Calculated properties

DFT-PBEsol predicts that ordered Hg0.5Zn0.5S (space group P63mc, hexagonal) has a C13 of 48.76 GPa, a C33 of 123.6 GPa, a C44 of 20.73 GPa, a ν (Hill average) of 0.348, a longitudinal sound speed in the polycrystalline material of 3.965 km/s and a shear sound speed (polycrystalline) of 1.916 km/s.
r2SCAN+rVV10 gives Rb3AlSb2 (rubidium aluminum antimonide) (space group Ibam, orthorhombic) a density of 3.62 g/cm³, an energy relative to competing phases of 3 meV per atom and a cohesion energy of 2.52 eV atom⁻¹.
r2SCAN+U gives LiFeTiO4 (space group P212121) (remark: the magnetic order is undecided) a largest local moment of 3.92 μB, a saturation magnetic polarisation Js of 0.00 T and a magnetic energy difference ΔE = E_other − EFM (lowest-energy other order) of -100 meV per magnetic atom. Experimentally, LiFeTiO4 (spinel, Fd-3m) has a saturation moment per atom of 0.02 μB (quenched from 1000 °C).
DFT-r2SCAN predicts that ordered Zr0.5Ti0.5Nb4 (space group P4/mmm, tetragonal) has an atomic volume of 18.4 A^3/atom.
VASP (PBEsol with hybrid band edges) gives magnesium-doped AlN with a dopant concentration of 10^16.2 cm⁻³, annealed at 1250 °C after growth at 1250 °C, an anion share of 1 and a hydrogen partial pressure of 10^0 bar (remark: hydrogen from H2 or its compound with the anion, whichever gives it the lower chemical potential) an acceptor binding energy of 1.22 eV.
DFT-r2SCAN predicts that Ra2IrH4 (space group I4/mmm) has an atomic volume of 19.6 A^3/atom.
DFT-PBEsol predicts that Hf2TiWO8 (hafnium titanium tungsten oxide) (space group Pmmm, orthorhombic) (remark: doubtful) has a magnetic moment of 0.08 μB/atom.
r2SCAN+rVV10 predicts that Fr6PtS2 (francium platinum sulfide) (space group P-3m1, trigonal) has a density of 6.41 g/cm³ and an energy relative to competing phases of 41 meV per atom.
PET-OMAD-S (machine-learned potential) gives half-Heusler RuSbTa an atomic volume of 19.1 A^3/atom.
DFT-HSE06 predicts that the Ca-Mg-Bi compound CaMg2Bi2 (space group P-3m1, trigonal) has a calculated band gap of 1.12 eV.
HSE06@PBE predicts that ordered In0.5Al0.5N (space group P3m1, trigonal) ((0001) plane strained biaxially by +0.8%) has a calculated band gap of 2.05 eV. Experiment gives In0.5Al0.5N (alloy, wurtzite, P63mc) an optical gap of 2.56 eV (film, sputtered on sapphire, degenerate n-type 10^20-10^21 cm-3, Burstein-Moss shifted).
DFT-r2SCAN predicts that zavaritskite (BiFO) (space group P4/nmm, tetragonal) has an atomic volume of 14.5 A^3/atom. Experiment gives BiFO (P4/nmm) a volume of 14.57 Å³/atom (diffraction).
r2SCAN+rVV10 gives BrIZr (space group P21/m, monoclinic) an atomic volume of 29.1 A^3/atom.
DFT-r2SCAN gives La2InGe2 (lanthanum indium germanide) (space group P4/mbm, tetragonal) a magnetic moment of 0.00 μB/atom.
DFT (LDA) predicts that zinc-blende BP (space group F-43m) (+1.6% uniaxial strain along [001]) has an atomic volume of 11.5 A^3/atom. Experiment gives unstrained BP (F-43m) a volume of 11.77 Å³/atom (diffraction).
DFT-PBEsol gives Ga2AlAs3 (gallium aluminum arsenide) (space group I-4m2, tetragonal) a lowest optical phonon frequency at Γ (imaginary shown as negative) of 71.68 cm⁻¹, a lattice thermal conductivity (κxx + κyy + κzz)/3 at room temperature of 29.43 W/(m K), a κL (⊥ c, 300 K) of 32.53 W/(m K) and an average lattice thermal conductivity of the isotopically pure crystal at room temperature of 29.84 W/(m K).